First-principles data

γ-MgH2, under uniaxial strain of +1.6% in the [010] direction, other dimensions fixed by vdW-DF-cx -> directionally averaged hole effective mass (harmonic mean) 1.201 m₀
PuGa6 [P4/nbm] by r2SCAN -> formation energy -0.29 eV atom⁻¹; vs experimental value: formation enthalpy = -238.1 kJ/mol (solution calorimetry)